Task: estimate the r²SCAN+rVV10 result for LiSnTeI (space group P4/nmm).
Answer: ΔE_f -0.80 eV atom⁻¹

Q: What does r²SCAN+rVV10 give for KNa5O3 (space group P3m1)?
A: The ΔE_f is -1.32 eV atom⁻¹.

Q: What does GGA-PBE give for RbDyO2 (space group R-3m)?
A: The ΔE_f is -2.68 eV atom⁻¹.

Task: estimate the HSE06 result for PON (space group I212121).
Answer: ΔE_f -1.22 eV atom⁻¹
In the lab, PON (alloy, I-42d) shows a formation enthalpy of -371.7 kJ/mol, or -1.284 eV/atom (298 K, high-temperature solution calorimetry in sodium molybdate melt).